DFT results

| Compound | Space group | Method | Hull distance [meV per atom] | Cohesive energy [eV atom⁻¹] | N(E_F) [per eV per atom] | Band-structure Sommerfeld coefficient γ_band [mJ/(mol K²)] | Theoretical density [g/cm3] | expt. |
|---|---|---|---|---|---|---|---|---|
| Ca2InN | R-3m | DFT-r2SCAN | 58 | 3.62 | 0.28 | 2.64 | 3.79 | Ca2InN (Cmcm): Sommerfeld coefficient 4.24 mJ/(mol K²) (below 1.2 K, from the heat capacity, on a polycrystal); Ca2InN (orthorhombic): density 3.915 g/cm³ (single crystal, 160 K, X-ray density from lattice parameters) |